Computed values

[MACE-MPA-0+D3(BJ) (machine-learned potential)] zinc-blende ZnSe [F-43m], at p = 2 GPa: average volume per atom = 22.2 A^3/atom; vs experimental value: ZnSe (F-43m) at ambient pressure: volume 22.76 Å³/atom (diffraction)
[DFT (r2SCAN)] zinc-blende gallium arsenide [F-43m], complex of a substitutional zinc impurity at the gallium site and a substitutional sulfur impurity at the arsenic site: Eb ((S_As–Zn_Ga) (q = 0) formed from S_As (q = +1) + Zn_Ga (q = -1), energy released on pairing) = 0.55 eV
[r²SCAN+rVV10] CsAs4O6I [P6/mmm]: phonon free energy Fph(50 K) = 56 meV atom⁻¹, phonon free energy Fph(100 K) = 52 meV atom⁻¹, phonon free energy Fph(200 K) = 37 meV atom⁻¹, phonon free energy Fph(298 K) = 13 meV atom⁻¹, phonon free energy Fph(600 K) = -99 meV atom⁻¹, phonon free energy Fph(1000 K) = -303 meV atom⁻¹
[DD-RSH-CAM] delafossite copper gallium oxide [R-3m], interstitial hydrogen: (0/+1) CTL above the VBM = 0.68 eV, donor ionization energy (0/+1) = 2.50 eV, acceptor ionization energy (−1/0) = 3.04 eV, (−1/0) CTL below the CBM = 0.14 eV
[DFT (r2SCAN)] Na2HgPb [Cmcm]: stiffness matrix element C11 = 38.9 GPa, stiffness matrix element C12 = 7.8 GPa, stiffness matrix element C13 = 6.2 GPa, stiffness matrix element C22 = 34.6 GPa, stiffness matrix element C23 = 15.1 GPa, stiffness matrix element C33 = 35.1 GPa
[rev-vdW-DF2] B3N2P [R32]: C13 = 10.78 GPa, C33 = 24.98 GPa, C44 = 1.69 GPa, Poisson's ratio (Voigt–Reuss–Hill average) = 0.217
[DFT (r2SCAN)] YRh2Si4 [Pnma]: ⟨q_Bader⟩(Y) = 1.64 e, ⟨q_Bader⟩(Rh) = -1.39 e, ⟨q_Bader⟩(Si) = 0.29 e
[r²SCAN shifted to the HSE06 gap] FrLi2H3 [Cmcm]: a-axis refractive index at 589 nm = 1.72, refractive index at 589 nm for light polarized along b = 1.71, RI at 589 nm (along c) = 1.71
[r²SCAN+U] Cu2Fe2Ge4O13 [P21/m]: total magnetic moment per atom = 0.00 Bohr magnetons per atom
[DFT (r2SCAN)] Ca4SeTe3 [Cmmm], +3% uniaxial strain parallel to [010]: average volume per atom = 31.5 A^3/atom
[r²SCAN+rVV10] tetragonal MnGa(001)/zinc-blende ZnTe(100) interface: smallest cross-interface atomic separation = 2.59 angstrom
[DFT (r2SCAN)] Ba3CoON2 [P4/mmm]: energy above the convex hull = 24 meV atom⁻¹, atomization energy per atom = 4.51 eV atom⁻¹, crystal density = 5.61 g/cm3
[PET-OMAD-S (machine-learned potential)] β-Mn-type Pd3Ag2S: incompressibility = 129 GPa
[DFT (r2SCAN)] Ba2Ir2Zn [Immm]: average volume per atom = 25.0 A^3/atom
[DD-RSH-CAM] K4GeSe4 [P-43n], selenium vacancy, 24i position, fractional coordinates 0.1, 0.35, 0.61 (remark: further charges may be stable): (+1/+2) CTL above the VBM = 1.50 eV, (+1/+2) CTL below the CBM = 2.93 eV, (0/+1) CTL above the VBM = 2.01 eV, donor ionization energy (0/+1) = 2.42 eV
[r²SCAN+rVV10] Pb2GeS4 [P21/c]: incompressibility = 28 GPa
[DFT (r2SCAN)] Sr2PdIn7 [P-4m2]: ⟨q_Bader⟩(Sr) = 1.41 e, ⟨q_Bader⟩(Pd) = -0.84 e, ⟨q_Bader⟩(In) = -0.28 e
[DFT (r2SCAN)] Y3Rh9Sn3B2 [P-62m]: reflectivity for light of wavelength 450 nm = 49 %, reflectivity for light of wavelength 550 nm = 50 %, reflectivity for light of wavelength 633 nm = 53 %, reflectivity for light of wavelength 650 nm = 53 %
[DFT (r2SCAN)] Na4Sr2SiP4 [Cc]: shear modulus = 23 GPa, Young's modulus = 57 GPa
[DFT (r2SCAN)] Ag2Al2STeSe2 [C2]: lowest zone-center optical phonon frequency (negative if imaginary) = 29.40 cm^-1, ε∞ (isotropic average) = 6.293, n_avg (long-wavelength limit, mean over directions) = 2.509
[r²SCAN+rVV10] Mg2InBi2 [P4/mbm]: Mg-site Vzz = -0.49 ×10²¹ V/m², Mg quadrupolar asymmetry parameter ηQ = 0.45, size of the Mg NMR quadrupolar coupling CQ = 2.37 MHz, highest NQR transition frequency for Mg = 0.686 MHz, In-site Vzz = 2.59 ×10²¹ V/m², In quadrupolar asymmetry parameter ηQ = 0.00
[DFT (r2SCAN)] BeZnGe2As4 [I-4], at T = 300 K: cubic anharmonic force as a percentage of the harmonic force at classical thermal displacements = 16, percentage of the inverse lifetime of heat-carrying phonons due to four-phonon collisions = 7, Wigner coherence term as a percentage of total κL = 0.00
[DFT (r2SCAN)] Cd5SeTe4 [R3m]: lowest zone-center optical phonon frequency (negative if imaginary) = 21.28 cm^-1
[DFT (r2SCAN)] LiGeBO4 [I-4]: shear modulus = 63.4 GPa, Young's modulus = 156 GPa, negative ratio of transverse to axial strain = 0.23, crystal density = 3.67 g/cm3, bulk modulus (K) = 97.8 GPa, universal anisotropy index A^U = 0.46
[PBEsol+DMFT at 600 K with a fixed double counting, paramagnetic] Co2ZnGe [Fm-3m], double counting: fixed, kelvin: 600: Eg (DMFT, paramagnetic) = 0.0 eV, DFT+DMFT mass enhancement factor = 1.50, Sommerfeld coefficient γ per formula unit from DMFT = 9.8 mJ/(mol K²), largest long-lived local moment along one axis in paramagnetic DMFT = 0.20 Bohr magnetons, maximum root-mean-square z component of the instantaneous local moment in DMFT = 1.35 Bohr magnetons
[PBEsol + SOC] LaNiZnSn2 [P4/nmm]: maximum phonon energy = 31 meV
[r²SCAN+U] Na2LiCrCl6 [R3]: Nv at 300 K = 4.7e+20 cm^-3, energy offset ΔE to the next same-spin valence band = 0.01 eV, absolute energy difference between the majority- and minority-spin VBMs = 0.23 eV
[DFT (r2SCAN)] Rb2LiAsO4 [Cmc21]: avg. on-site spring constant k of Rb = 38 N/m, avg. on-site spring constant k of Li = 84 N/m, avg. on-site spring constant k of As = 805 N/m, avg. on-site spring constant k of O = 233 N/m
[CAM-B3LYP] BaMg3Te4 [Pm-3m]: calculated energy band gap = 2.82 eV
[r²SCAN with HSE06 band edges] wurtzite zinc oxide, substitutional yttrium impurity at the zinc site, optimal growth conditions for forming the defect (remark: further charges may be stable): E_form at the VBM (q = +1) = -1.47 eV, E_form at the VBM (q = 0) = 1.02 eV
[DFT (r2SCAN)] Li5Mg2Ag5 [C2/m]: spectral width of the hyperbolic regime = 0.00 eV, average interband dielectric loss factor ε″ over the 800–2500 nm band = 37
[DFT (r2SCAN)] ThTlTe2Br [P21/m]: minimum interatomic distance = 2.788 angstrom